We ran DFT-r2SCAN on NbV2Pt (space group P42/mmc, tetragonal) and found that its quadrupole coupling size (V) is 1.64 MHz and its highest NQR line (V) is 0.344 MHz.
We ran DFT (LDA) on YScV2O8 (space group I-4) (-1.5% biaxial strain in the (001) plane) and found that its energy relative to the unstrained cell is 5.167 meV/atom and its mean in-plane stress, positive in tension is -5.307 GPa.
When Ba8Pd4Sc3O18 (space group Pm-3m) is calculated with DFT-r2SCAN, the magnetisation is 0.021 T and the spin polarisation at Fermi level is -88 %.
When TiW2Te2Se4 (space group P3m1, trigonal) is calculated with r2SCAN+rVV10, the nearest neighbours (W–Se) is 2.55 Å and the nearest neighbours (Ti–Te) is 2.72 Å.
We ran r2SCAN + spin-orbit coupling on MoAl3 (space group C2/m) (remark: The undoped crystal's own electrons and holes change the coefficient by 10 μV/K or more up to 10²⁰ per cm³ at 300 K, up to 10²¹ at 600 K and up to 10²¹ at 900 K, and the second set's often at heavier doping and lower temperature too. Those values, of which some even have their sign reversed, hang on the overlap, and on giving electrons and holes the same relaxation time. HSE06 gives these bands a gap of 0.09 eV) and found that its undoped Seebeck coefficient with scattering by density of states (300 K) is -77 μV/K, its undoped Seebeck coefficient with scattering by density of states (600 K) is -68 μV/K and its undoped Seebeck coefficient with scattering by density of states (900 K) is -59 μV/K.
We ran DFT-r2SCAN on Tl2Cu2CrSe4 (space group C2/m, monoclinic) and found that its formation energy is -0.5 eV/atom.
When ZnAlAsS (space group R3m, rhombohedral) is calculated with r2SCAN+rVV10, the volume is 21 Å³/atom.
We ran r2SCAN and HSE06 on Ca11Mn2N10 (space group Cm) and found that its static dielectric constant is 19.
When Ho6FeSb2 (space group P-62m, hexagonal) is calculated with r2SCAN+rVV10, the volume is 26 Å³/atom. Experiment gives it a volume of 26.04 Å³/atom (diffraction).
When Cs4OsH6 (space group Im-3m, cubic) is calculated with r2SCAN+rVV10, the states at the Fermi level is 0.35 per eV per atom.
We ran r2SCAN+rVV10 on UOBr (space group R-3m) and found that its states at the Fermi level is 0.048 per eV per atom.
When Ba2PtZn3Ga4 (space group P-4m2, tetragonal) is calculated with DFT-r2SCAN, the formation energy is -0.5 eV/atom.
When Hg3ZnS4 (space group P-43m) is calculated with DFT-r2SCAN, the lowest optical phonon at the zone centre (negative if imaginary) is 21.36 cm⁻¹.
When YRh2In5 (space group Immm, orthorhombic) is calculated with DFT-r2SCAN, the states at the Fermi level is 0.37 per eV per atom.
We ran DFT-PBEsol on RaAu2F6 (space group Immm, orthorhombic) and found that its volume is 18 Å³/atom.
When InAl2N3 (space group P-3m1, trigonal) (uniaxially strained by +0.8% along [11-20]) is calculated with HSE06+BSE, the refractive index at 589 nm with excitons is 2.511.
When the neutral point defect Vac_Ni in Ba2NiSi3 (space group P-62m, hexagonal) (1a site (0, 0, 0), Ni-rich conditions) is calculated with DFT-r2SCAN, the unrelaxed formation energy is 1.80 eV and the change of net moment is 0.0 μB.
When CsLi2CeCl6 (space group R-3) is calculated with r2SCAN+U, the mean Bader charge (Cs) is 0.90 e, the mean Bader charge (Li) is 0.92 e, the mean Bader charge (Ce) is 2.09 e and the mean Bader charge (Cl) is -0.81 e.
We ran DFT-r2SCAN on Mo2RhIr5 (space group Amm2, orthorhombic) and found that its elastic constant (C11) is 681 GPa, its elastic constant (C12) is 205 GPa, its elastic constant (C13) is 212 GPa, its elastic constant (C22) is 634 GPa, its elastic constant (C23) is 210 GPa and its elastic constant (C33) is 624 GPa.
When Rb3Y2ZrS6 (space group C2/m, monoclinic) is calculated with r2SCAN+rVV10, the electrons per atom (filled shells, Rb 4p) is 6.0, the band centre from the Fermi level (filled shells, Rb 4p) is -12.79 eV, the electrons per atom (filled shells, Y 4d) is 1.8, the electrons per atom (filled shells, Zr 4d) is 2.6, the electrons per atom (filled shells, S 3p) is 4.9 and the band centre from the Fermi level (filled shells, S 3p) is -4.23 eV.
When MnPt4 (space group C2/m, monoclinic) is calculated with DFT-r2SCAN, the elastic constant (C44) is 106 GPa, the elastic constant (C55) is 68.9 GPa, the elastic constant (C66) is 110 GPa, the elastic constant (C15) is 13.3 GPa, the elastic constant (C25) is 3.5 GPa and the elastic constant (C35) is -18.4 GPa.
We ran r2SCAN with HSE06 band edges on the point defect Fe_Ca in orthorhombic Ca2Sn (Wyckoff 4c, x = 0.16, y = 0.25, z = 0.57, in the chemical potential limit that most favors the defect) and found that its formation energy with Fermi level at valence band top (charge +1) is 1.75 eV, its formation energy with Fermi level at valence band top (charge 0) is 1.69 eV and its formation energy with Fermi level at valence band top (charge -1) is 1.90 eV.
We ran DFT-r2SCAN on AgHgBr4 (space group C2/m, monoclinic) and found that its Neel temperature is 47 K, its mean field temperature is 85 K and its magnon bandwidth is 106 meV.
When HfTiMnCo (space group P4mm, tetragonal) is calculated with DFT-r2SCAN, the plasma frequency is 3.20 eV, the rms Fermi velocity is 4.59 ×10⁵ m/s, the resistivity times mean free path is 23.3 ×10⁻¹⁶ Ω m², the lowest plasma frequency is 2.81 eV, the highest plasma frequency is 3.38 eV and the resistivity times mean free path along best axis is 20.8 ×10⁻¹⁶ Ω m².
We ran DFT-HSE06 on Pb2MgSnTe4 (space group R3m) (+2% biaxial strain in the (11-20) plane) and found that its lattice constant a is 4.530 Å, its lattice constant c is 44.86 Å, its density is 6.800 g/cm³, its mean distance to the nearest neighbour is 3.061 Å, its shortest distance from Te to its first shell of neighbours is 2.920 Å and its longest distance from Te to its first shell of neighbours is 3.497 Å.
When Hf3Pd4Bi4 (space group I-42m, tetragonal) is calculated with DFT-r2SCAN, the bulk over shear modulus is 2.67, the longitudinal sound speed is 3.70 km/s, the transverse sound speed is 1.85 km/s, the mean sound speed is 2.07 km/s, the Debye temperature is 214 K and the minimum lattice thermal conductivity is 0.49 W/(m K).
We ran DFT-PBEsol on HfMnAu4 (space group P4/mmm, tetragonal) (at a pressure of 4 GPa) and found that its lowest optical phonon at the zone centre (negative if imaginary) is 61.56 cm⁻¹.
When Ni2Mn3Nb(PO4)6 (space group P1, triclinic) is calculated with r2SCAN+U shifted to the HSE06 gap, the calculated onset above band gap is 0.16 eV, the onset of direct absorption at 10 per μm is 3.22 eV, the direct absorption at 589 nm is 0.00 per μm and the efficiency of an ideal solar cell 0.5 μm thick by direct absorption is 6.5 %.
When In4AsPSb2 (space group I-4, tetragonal) (uniaxially strained by -1% along [001]) is calculated with DFT-r2SCAN, the energy relative to the unstrained cell is 0.445 meV/atom and the uniaxial stress, positive in tension is -0.457 GPa.
We ran DFT-r2SCAN on the point defect Br_i in melt-quenched amorphous O-Hf (33.3 at.% Hf, balance O) (site-averaged) (remark: the same calculation in HSE06 failed its lab check; a learned potential made the glass) and found that its transition level above valence band (+1/0) is 1.56 eV, its transition level above valence band (0/-1) is 0.78 eV and its transition level above valence band (+1/-1) is 1.17 eV.
We ran DFT-r2SCAN on Cs2NaSc3F12 (space group R-3m, rhombohedral) and found that its volume is 18 Å³/atom.
We ran r2SCANh, of the electrons alone, at long wavelengths on SiC (space group Pa-3, cubic) and found that its birefringence is 0.000 and its refractive index is 2.984. Experimentally, SiC (moissanite, P63mc) has a size of the birefringence of 0.043 (synthetic). Experimentally, SiC (trigonal) has a refractive index of 2.654 (293 K).